compound & case & lab value & method & volume [Å³ per atom] \\
\hline
In1 Sb1 & uniaxial [110] strain of +1% & unstrained In1 Sb1 (F-43m): volume = 34.12 Å³/atom (diffraction) & DFT (LDA) & 33.8 \\